Calculated properties

With r²SCAN+rVV10, we obtain for AlSe [P6_3/mmc] a heat capacity at constant volume (50 K) of 13.4 J/(mol K), a heat capacity at constant volume (100 K) of 25.8 J/(mol K), a heat capacity at constant volume (200 K) of 39.6 J/(mol K), a heat capacity at constant volume (298 K) of 44.6 J/(mol K), a heat capacity at constant volume (600 K) of 48.4 J/(mol K) and a heat capacity at constant volume (1000 K) of 49.4 J/(mol K). With r²SCAN+rVV10, we obtain for Ag(C4H4N2)(NO2) [C2/c] a heat capacity at constant volume (50 K) of 55 J/(mol K), a heat capacity at constant volume (100 K) of 94 J/(mol K), a heat capacity at constant volume (200 K) of 130 J/(mol K), a heat capacity at constant volume (298 K) of 161 J/(mol K), a heat capacity at constant volume (600 K) of 238 J/(mol K) and a heat capacity at constant volume (1000 K) of 287 J/(mol K). Calculations on VCoO4 [Cmcm] with r²SCAN+U yield a heat capacity at constant volume (50 K) of 7.2 J/(mol K), a heat capacity at constant volume (100 K) of 30.0 J/(mol K), a heat capacity at constant volume (200 K) of 75.0 J/(mol K), a heat capacity at constant volume (298 K) of 102.0 J/(mol K), a heat capacity at constant volume (600 K) of 133.2 J/(mol K) and a heat capacity at constant volume (1000 K) of 143.4 J/(mol K). With r²SCAN+U, we obtain for Y3VO5(OH)3 [P21/m] a heat capacity at constant volume (50 K) of 28 J/(mol K), a heat capacity at constant volume (100 K) of 96 J/(mol K), a heat capacity at constant volume (200 K) of 200 J/(mol K), a heat capacity at constant volume (298 K) of 256 J/(mol K), a heat capacity at constant volume (600 K) of 320 J/(mol K) and a heat capacity at constant volume (1000 K) of 340 J/(mol K). With r²SCAN+rVV10, we obtain for As4S4 [C2/c] a heat capacity at constant volume (50 K) of 57.6 J/(mol K), a heat capacity at constant volume (100 K) of 107.2 J/(mol K), a heat capacity at constant volume (200 K) of 160.8 J/(mol K), a heat capacity at constant volume (298 K) of 180.0 J/(mol K), a heat capacity at constant volume (600 K) of 194.4 J/(mol K) and a heat capacity at constant volume (1000 K) of 197.6 J/(mol K). Experiment gives it a heat capacity of 188.1 J/(mol K) (298.15 K, evaluated from low-temperature). With DFT (r2SCAN), we obtain for RhZnY2O6 [P2_1/c] a heat capacity at constant volume (50 K) of 28 J/(mol K), a heat capacity at constant volume (100 K) of 83 J/(mol K), a heat capacity at constant volume (200 K) of 160 J/(mol K), a heat capacity at constant volume (298 K) of 199 J/(mol K), a heat capacity at constant volume (600 K) of 235 J/(mol K) and a heat capacity at constant volume (1000 K) of 244 J/(mol K). With DFT (r2SCAN), we obtain for W2Ba3O9 [R-3c] a heat capacity at constant volume (50 K) of 80 J/(mol K), a heat capacity at constant volume (100 K) of 150 J/(mol K), a heat capacity at constant volume (200 K) of 231 J/(mol K), a heat capacity at constant volume (298 K) of 276 J/(mol K), a heat capacity at constant volume (600 K) of 325 J/(mol K) and a heat capacity at constant volume (1000 K) of 340 J/(mol K). Calculations on NdBO3 [P-1] with DFT (r2SCAN) yield a heat capacity at constant volume (50 K) of 14.0 J/(mol K), a heat capacity at constant volume (100 K) of 37.0 J/(mol K), a heat capacity at constant volume (200 K) of 66.0 J/(mol K), a heat capacity at constant volume (298 K) of 82.5 J/(mol K), a heat capacity at constant volume (600 K) of 107.0 J/(mol K) and a heat capacity at constant volume (1000 K) of 117.0 J/(mol K). Calculations on CuRhLa2As2O2 [P-4m2] with DFT (r2SCAN) yield a heat capacity at constant volume (50 K) of 59.2 J/(mol K), a heat capacity at constant volume (100 K) of 116.8 J/(mol K), a heat capacity at constant volume (200 K) of 165.6 J/(mol K), a heat capacity at constant volume (298 K) of 182.4 J/(mol K), a heat capacity at constant volume (600 K) of 195.2 J/(mol K) and a heat capacity at constant volume (1000 K) of 197.6 J/(mol K). Calculations on La2RhIn8 [P4/mmm] with DFT (r2SCAN) yield a heat capacity at constant volume (50 K) of 144 J/(mol K), a heat capacity at constant volume (100 K) of 227 J/(mol K), a heat capacity at constant volume (200 K) of 261 J/(mol K), a heat capacity at constant volume (298 K) of 268 J/(mol K), a heat capacity at constant volume (600 K) of 273 J/(mol K) and a heat capacity at constant volume (1000 K) of 274 J/(mol K). With r²SCAN+rVV10, we obtain for BiOF [Pnma] a heat capacity at constant volume (50 K) of 18.9 J/(mol K), a heat capacity at constant volume (100 K) of 38.4 J/(mol K), a heat capacity at constant volume (200 K) of 57.9 J/(mol K), a heat capacity at constant volume (298 K) of 65.7 J/(mol K), a heat capacity at constant volume (600 K) of 72.3 J/(mol K) and a heat capacity at constant volume (1000 K) of 73.8 J/(mol K). With DFT (r2SCAN), we obtain for TaBaSbO6 [P-31c] a heat capacity at constant volume (50 K) of 39.6 J/(mol K), a heat capacity at constant volume (100 K) of 78.3 J/(mol K), a heat capacity at constant volume (200 K) of 135.9 J/(mol K), a heat capacity at constant volume (298 K) of 170.1 J/(mol K), a heat capacity at constant volume (600 K) of 207.0 J/(mol K) and a heat capacity at constant volume (1000 K) of 217.8 J/(mol K).